{"formula": "Mo3S4", "sg": "R-3", "xc": "r2SCAN", "volume at 300 K [Å³/atom]": 19.66, "density at 300 K [g/cm³]": 5.02, "heat capacity at constant pressure at 300 K [J/(mol K)]": 162.4, "measured": "volume = 18.99 Å³/atom (diffraction), density = 5.2 g/cm³ (X-ray density from lattice parameters)"}